DFT results

* Ru3La2Si5 [P4/mnc]: DFT-r2SCAN volume 17.3 Å^3/atom
* La2Si3O9 [P63/m], holes: r2SCAN + spin-orbit coupling peak thermoelectric power factor per relaxation time at 300 K 11 ×10¹⁰ W/(m K² s), peak thermoelectric power factor per relaxation time at 600 K 16 ×10¹⁰ W/(m K² s), peak thermoelectric power factor per relaxation time at 900 K 17 ×10¹⁰ W/(m K² s)
* BiF3 [P63/mmc], pressurized to 10 GPa: DFT-r2SCAN volume 12.1 Å^3/atom; vs experimental value: BiF3 (Fm-3m) at ambient pressure: volume 12.10 Å³/atom (295 K, diffraction)
* ordered Ge0.5Si5.5C [R3m]: SevenNet-0 (machine-learned potential) elastic stiffness constant C44 39.98 GPa, VRH Poisson's ratio 0.304, HV (empirical estimate) 5.552 GPa, isotropic aggregate VP 6.821 km s⁻¹, speed of sound (shear waves, polycrystal) 3.619 km s⁻¹, Debye temperature from elastic constants 467.1 K
* ZrTi2Fe3 [P4/mmm], (110) surface, 4.2 Å film: BEEF-vdW (remark: doubtful: it includes the strain energy of another functional's geometry) specific surface energy 2.15 J/m²
* Pt2YGeSi [P4/nmm]: DFT-r2SCAN EFG asymmetry parameter η at the Si site 0.00
* Cr2CdTe2 [P-4m2]: DFT-r2SCAN shear modulus 7 GPa, elastic modulus 19 GPa
* Pd5ScLaSi2 [P4/mmm]: DFT-r2SCAN electric field gradient Vzz at La -0.90 ×10²¹ V/m², EFG asymmetry parameter η at the La site 0.00, magnitude of e²qQ/h at the La site 4.50 MHz, highest La NQR frequency 0.964 MHz, electric field gradient Vzz at Sc -1.01 ×10²¹ V/m², EFG asymmetry parameter η at the Sc site 0.00
* Hf3GeO8 [P-43m], substitutional Sb on the Ge site (SbGe): r2SCAN with HSE06 band edges E_ZPL (hole capture, initial charge -1) 4.08 eV, relaxation energy for hole capture in charge state -1 1.13 eV, mean phonon energy Eph for capture of a hole by the -1 charge state 71 meV, S (Huang–Rhys, lower bound) for h⁺ capture at q = -1 15.8, peak photon energy emitted if hole capture by the -1 charge state is radiative 2.94 eV
* Sn2O(CN2) [Pccn], interstitial Sn: r2SCAN with HSE06 band edges (remark: further charges may be stable) ZPL (e⁻ capture at q = +2) 1.33 eV, Franck–Condon relaxation energy on electron trapping by the +2 charge state 0.98 eV
* ordered Mg0.5Hg0.25Cd0.25S [I-42m]: DFT-r2SCAN distance to the convex hull 27 meV/atom, atomisation energy per atom 3.17 eV per atom, volumetric mass density 4.22 g cm⁻³, formation energy E_f calculated with spin–orbit coupling (SOC) -1.077 eV per atom
* SnTiO4 [I41md], O-site vacancy (VO), Wyckoff 8b, (x, y, z) = (0, 0.2, 0.24): r2SCAN with HSE06 band edges (remark: further charges may be stable) PL band width W(300 K) for hole capture by the 0 state 0.69 eV
* α-Ti2O3: DFT-PBEsol volumetric mass density 4.69 g cm⁻³, energy relative to competing phases 19 meV/atom, N(EF) 0.42 per eV per atom; vs experimental value: density 4486 kg/m³ (corundum type)
* C16H11BrCl2O2 [P-1]: r2SCAN+rVV10 distance to the convex hull 262 meV/atom, atomisation energy per atom 5.06 eV per atom, volumetric mass density 1.77 g cm⁻³
* Cu2BiRbCl6 [R-3]: DFT-HSE06 computed VBM–CBM gap 3.50 eV
* podlesnoite (BaCa2C2O6F2), substitutional Cl on the O site (ClO), 8g (0.14, 0.63, 0.25), in the defect's most favourable growth limit: r2SCAN with HSE06 band edges formation energy for EF in the middle of the band gap 2.74 eV